Atomic electron affinity
- barium: 0.14 eV
- lanthanum: 0.56 eV
- cerium: 0.60 eV
- praseodymium: 0.11 eV
- neodymium: 0.097 eV
- europium: 0.12 eV